{"formula": "CuSbAs2", "sg": "I-42d", "xc": "r²SCAN+rVV10", "volume [Å³/atom]": 23.9}
{"formula": "Mg2Hf2SbAs", "sg": "Cmcm", "case": "-1% biaxial strain in the (001) plane", "xc": "r²SCAN+D3(BJ)-ATM", "volume [Å³/atom]": 20.9}
{"formula": "AlSiS3", "sg": "Cmc2_1", "xc": "optB88-vdW", "volume [Å³/atom]": 19.6}
{"formula": "WH", "sg": "P6_3/mmc", "xc": "MACE-MPA-0 (machine-learned potential)", "volume [Å³/atom]": 8.9}
{"formula": "LiCl", "sg": "P6_3mc", "experimental value": "LiCl (Fm-3m): volume 17.00 Å³/atom (diffraction)", "xc": "r²SCAN+rVV10", "volume [Å³/atom]": 20.1}
{"formula": "SrCoSb2S5", "sg": "P-1", "xc": "DFT (r2SCAN)", "volume [Å³/atom]": 24.8}
{"formula": "Al4C7", "sg": "R-3m", "case": "no spin", "xc": "r²SCAN+rVV10", "volume [Å³/atom]": 11.8}
{"formula": "BiTaO4", "sg": "C2/c", "experimental value": "BiTaO4 (Pnna): volume 13.72 Å³/atom (diffraction)", "xc": "DFT-PBEsol", "volume [Å³/atom]": 13.0}
{"formula": "InAl5SbAs5", "sg": "P3m1", "xc": "DFT-PBEsol", "volume [Å³/atom]": 24.8}
{"formula": "Bi2Sb4Se9", "sg": "P-1", "xc": "rev-vdW-DF2", "volume [Å³/atom]": 27.8}
{"formula": "Ba2PdSe", "sg": "R-3m", "xc": "MACE-MPA-0 (machine-learned potential)", "volume [Å³/atom]": 36.4}
{"formula": "Y3AgAl3Ge2", "sg": "P-62m", "xc": "PET-MAD-S 1.6 (machine-learned potential)", "volume [Å³/atom]": 20.4}
{"formula": "MgPtAu2O4", "sg": "P2/m", "xc": "DFT (r2SCAN)", "volume [Å³/atom]": 12.8}
{"formula": "RhMnSe4", "sg": "C2/m", "xc": "rev-vdW-DF2", "volume [Å³/atom]": 19.6}
{"formula": "Ruddlesden–Popper Sr3V2O7", "xc": "DFT (r2SCAN)", "volume [Å³/atom]": 12.3}
{"formula": "Cd2GeTe4", "sg": "I-4", "xc": "r²SCAN+rVV10", "volume [Å³/atom]": 32.8}
{"formula": "rocksalt YN", "case": "+3% uniaxial strain along [001]", "experimental value": "unstrained YN (Fm-3m): volume 14.65 Å³/atom (diffraction)", "xc": "HISS", "volume [Å³/atom]": 14.7}
{"formula": "BeZn3Se3Te", "sg": "R3m", "xc": "DFT-PBEsol", "volume [Å³/atom]": 22.4}
{"formula": "Nb2CrIr", "sg": "P4/mmm", "xc": "DFT-PBEsol", "volume [Å³/atom]": 15.1}
{"formula": "LiH2N", "sg": "Cm", "experimental value": "LiH2N (I-4): volume 8.13 Å³/atom (diffraction)", "xc": "PET-OMAD-S (machine-learned potential)", "volume [Å³/atom]": 7.5}
{"formula": "Ti3Mo5", "sg": "P4/mmm", "xc": "PET-MAD-S 1.6 (machine-learned potential)", "volume [Å³/atom]": 16.0}
{"formula": "r-BN", "sg": "R3m", "experimental value": "BN (F-43m): volume 5.91 Å³/atom (diffraction)", "xc": "DFT (LDA)", "volume [Å³/atom]": 8.5}
{"formula": "MnPd4", "sg": "P-1", "xc": "DFT-PBEsol", "volume [Å³/atom]": 14.4}
{"formula": "Nb2Os", "sg": "P-3m1", "xc": "r²SCAN-L", "volume [Å³/atom]": 16.6}
{"formula": "Fe2MnPt", "sg": "P-6m2", "xc": "PET-OMat-S (machine-learned potential)", "volume [Å³/atom]": 12.7}
{"formula": "Ba2SrPbPt2O6", "sg": "Cm", "xc": "DFT (r2SCAN)", "volume [Å³/atom]": 16.6}
{"formula": "ErMoO4F", "sg": "P2_1/c", "xc": "DFT (r2SCAN)", "volume [Å³/atom]": 13.6}
{"formula": "WTi3O8", "sg": "Immm", "xc": "DFT (r2SCAN)", "volume [Å³/atom]": 10.7}
{"formula": "CmCrPo2O", "sg": "C2/m", "xc": "DFT (r2SCAN)", "volume [Å³/atom]": 24.0}
{"formula": "CaAlSi4", "sg": "R-3m", "xc": "DFT (r2SCAN)", "volume [Å³/atom]": 21.2}
{"formula": "BaIrSi3", "sg": "I4mm", "xc": "DFT (r2SCAN)", "volume [Å³/atom]": 19.4}
{"formula": "Nb10Si6B", "sg": "P-31m", "xc": "DFT (r2SCAN)", "volume [Å³/atom]": 15.4}